Calculated properties

1. Ge3Te4 [C2/m]: r²SCAN+rVV10 permittivity at 633 nm (ε1) 17, permittivity at 633 nm (ε2) 19
2. L12 GeMn3: r2SCAN density of states within about 0.2 eV of the Fermi level 0.620 states/eV per atom, mean Fermi velocity 2.933 10⁵ m/s, spin polarisation near the Fermi level -41.65 %, largest spin moment on one atom 3.195 μB; vs lab value: ordered moment = 0.87 μB (powder, for Mn, saturation magnetisation per Mn)
3. Al3NiPtRh [P4mm]: r2SCAN volume 13 Å³ per atom
4. BiRhTi [F-43m]: HSE06 volume 20 Å³ per atom